DFT results

Within r2SCAN+rVV10, Ba8N2S (space group C2/m) is found to have an elastic constant (C11) of 12.7 GPa, an elastic constant (C12) of 8.4 GPa, an elastic constant (C13) of 5.0 GPa, an elastic constant (C22) of 11.6 GPa, an elastic constant (C23) of 6.7 GPa and an elastic constant (C33) of 13.9 GPa.
Within r2SCAN shifted to the HSE06 gap, ordered Cs<sub>0.875</sub>Na<sub>0.125</sub>Si (space group Pa-3) is found to have a direct absorption at 589 nm of 0.00 per μm and an efficiency of an ideal solar cell 0.5 μm thick by direct absorption of 16.8 %.
Within vdW-DF2, Sc5Ga3 (space group P63/mcm) is found to have a volume of 22 Å³ per atom.
Within DFT-r2SCAN, ScIr<sub>3</sub>Al<sub>2</sub> (space group P4/mmm) is found to have an absorption of a small sphere in water (400 to 700 nm) of 15 μm²/μm³ and an absorption of a small sphere in water (700 to 1350 nm) of 5.8 μm²/μm³.
RbNaTiBr<sub>6</sub> (space group P312) was studied in r2SCAN+rVV10 shifted to the HSE06 gap, where its refractive index at long wavelengths equals 1.90, its electronic permittivity equals 3.60, its refractive index at 589 nm equals 2.04, its birefringence at long wavelengths equals 0.001, its birefringence at 589 nm equals 0.003 and its Abbe number equals 6.5.
Ni2Si on CdS(000-1) was studied in r2SCAN with HSE06 band edges (remark: this method failed a lab check: a barrier's change between two contacts on one III–V crystal; this method failed a lab check: a barrier's change between two nitrides or other such compounds on Si or Ge), where its electron barrier equals 0.57 eV and its hole barrier equals 1.60 eV.
Within r2SCAN+U, CrVO<sub>4</sub> (chromium(III) vanadate) (space group Imma) is found to have a Neel temperature of 28 K, a mean field temperature of 38 K, a Curie Weiss temperature of -1.6 K, a magnon bandwidth of 11 meV, a fastest magnon speed of 2.1 km/s and a slowest magnon speed of 1.3 km/s. In experiments on CrVO4 (CrVO4 type, Cmcm), the Néel temperature is 50 K (approximate).
Rh<sub>2</sub>SnSb (space group Pmc2<sub>1</sub>) was studied in DFT-r2SCAN, where its colour CIELAB (L*) equals 77, its colour CIELAB (a*) equals 1, its colour CIELAB (b*) equals 5 and its colour CIELAB (C*) equals 5.
Ti<sub>2</sub>Mn<sub>4</sub>Ge<sub>3</sub>C<sub>3</sub> (space group C2/c) was studied in DFT-r2SCAN, where its volume equals 12 Å³ per atom.
Mn<sub>2</sub>Rh (space group Pnma) was studied in DFT-r2SCAN, where its states at the Fermi level equals 0.39 per eV per atom.
Within PET-OMat-S (machine-learned potential), Mg<sub>2</sub>Au<sub>2</sub>Ga (space group Immm) is found to have a bulk modulus of 78 GPa.
A vacancy on the S sublattice (V<sub>S</sub>) in NaLaGa<sub>4</sub>S<sub>8</sub> (space group Fddd) (Wyck. 32h, x/a = 0.0, y/b = 0.0, z/c = 0.58) was studied in r2SCAN with HSE06 band edges (remark: further charges may be stable), where its zero phonon line (electron capture at charge +1) equals 1.91 eV, its relaxation energy (electron capture at charge +1) equals 1.01 eV, its mean phonon energy (electron capture at charge +1) equals 22 meV, its lower bound on the Huang Rhys factor (electron capture at charge +1) equals 45.2, its classical barrier to nonradiative capture (electron capture at charge +1) equals 0.20 eV and its emission peak if radiative (electron capture at charge +1) equals 0.90 eV.
LaIrPd (space group Imma) was studied in DFT-PBEsol, where its volume equals 19 Å³ per atom.
TaFe5Al4 (space group P4/mmm) was studied in r2SCAN + spin-orbit coupling, where its magnetic anisotropy constant equals 0.42 MJ/m³ and its magnetic anisotropy energy equals 0.067 meV per magnetic atom.
KBa<sub>2</sub>PaO<sub>5</sub> (space group Immm) was studied in DFT-r2SCAN, where its energy of formation equals -3.1 eV per atom.
HfTaMoO<sub>6</sub> (space group P-31c) was studied in r2SCAN+U, where its shear modulus equals 95.8 GPa, its Young's modulus equals 246 GPa, its Poisson ratio equals 0.28, its density equals 8.43 g/cm³, its hydrostatic bulk modulus equals 175 GPa and its universal anisotropy index equals 0.58.
Within a dielectric-dependent hybrid + spin-orbit coupling, the Ba<sub>0.5</sub>Pb<sub>0.5</sub>Zr<sub>0.5</sub>Ge<sub>0.5</sub>O<sub>3</sub>–K<sub>0.5</sub>Na<sub>0.5</sub>Ta<sub>0.25</sub>Nb<sub>0.75</sub>O<sub>3</sub> heterointerface grown on CaZrO<sub>3</sub>(001) (remark: this method failed a lab check: barrier for electrons) is found to have an electron barrier from the first layer into the second of -1.774 eV.
Within r2SCAN with HSE06 band edges, substitutional Pb on the Bi site (Pb<sub>Bi</sub>) in Ca<sub>2</sub>BiO<sub>2</sub>(AsO<sub>4</sub>) (space group Cmc2<sub>1</sub>) is found to have a unpaired electrons (charge +1) of 0.00, a unpaired electrons (charge 0) of 1 and a unpaired electrons (charge -1) of 0.00.
Within DFT-r2SCAN, ScInS<sub>2</sub> (space group R3m) is found to have a polar well depth upper bound of -7.6 meV/atom and a non-polar reference's energy above the crystal of -7.6 meV/atom.
Within DFT-r2SCAN, the (100) surface of SmCu2Sn2 (space group P4/nmm) (ending in SmCu2Sn2 over SmCu2Sn2) is found to have an outer atoms move out from slab middle (Sm) of -0.28 Å, an outer atoms move out from slab middle (Cu) of -0.11 Å and an outer atoms move out from slab middle (Sn) of 0.24 Å.
Within DFT-r2SCAN, Li2RhH4 (space group I4/mmm) is found to have a wavelength (dip in reflectance) of 720 nm and a reflectance (dip in reflectance) of 27 %.
InGa<sub>3</sub>S<sub>2</sub>Te<sub>4</sub> (space group P1) was studied in DFT-r2SCAN, where its static permittivity equals 12.
Within DFT-PBEsol, RuRh<sub>2</sub>Pt (space group I-4m2) is found to have a lowest optical phonon at the zone centre (negative if imaginary) of 165.8 cm⁻¹.
PtAu<sub>2</sub> (space group C2/m) was studied in DFT-r2SCAN, where its energy of formation equals 0.0 eV per atom.
Within r2SCAN+rVV10, Li<sub>4</sub>ZnBr<sub>6</sub> (space group Cc) is found to have a mean Bader basin volume (Li) of 4.1 Å³, a mean Bader basin volume (Zn) of 13.2 Å³ and a mean Bader basin volume (Br) of 41.8 Å³.
AlSeCl<sub>7</sub> (space group P1) was studied in r2SCAN+rVV10, where its electrons per atom (filled shells, Al 3p) equals 1.5, its electrons per atom (filled shells, Se 4p) equals 2.9, its electrons per atom (filled shells, Cl 3p) equals 5.3 and its band centre from the valence band top (filled shells, Cl 3p) equals -1.56 eV.
Within r2SCAN + spin-orbit coupling, p-type carriers in CsCl-type IrGa (remark: The undoped crystal's own electrons and holes change the coefficient by 10 μV/K or more up to 10²¹ per cm³ at 300 K, up to 10²¹ at 600 K and up to 10²¹ at 900 K, and the second set's often at heavier doping and lower temperature too. Those values, of which some even have their sign reversed, hang on the overlap, and on giving electrons and holes the same relaxation time) is found to have a Seebeck coefficient at 900 K (doping 1e+18 per cm³) of -7 μV/K, a Seebeck coefficient at 900 K (doping 1e+19 per cm³) of -7 μV/K, a Seebeck coefficient at 900 K (doping 1e+20 per cm³) of -7 μV/K and a Seebeck coefficient at 900 K (doping 1e+21 per cm³) of -5 μV/K.
NaPTeO<sub>5</sub> (space group P-1) was studied in r2SCAN + spin-orbit coupling, where its r2SCAN gap with the coupling equals 4.23 eV. As measured, it has a band gap of 3.83 eV (powder, 298 K, UV-vis-NIR diffuse reflectance).
ZrSiTe<sub>4</sub> (space group Cmc2<sub>1</sub>) (T = 300 K) was studied in r2SCAN+rVV10, where its frequency below which heat is carried (50%) equals 38 cm-1 and its frequency below which heat is carried (90%) equals 75 cm-1.
Within DFT-r2SCAN, Ca<sub>3</sub>AlO<sub>4</sub>F (space group I4/mcm) is found to have an energy of formation of -3.4 eV per atom.
SnGe4Si (space group Pm) was studied in HSE03, where its density of states within about 0.4 eV of the Fermi level equals 0.029 states/eV per atom.
Within DFT-PBEsol, MgNi<sub>2</sub>O<sub>3</sub> (space group Cmmm) is found to have an energy of formation of -1.2 eV per atom.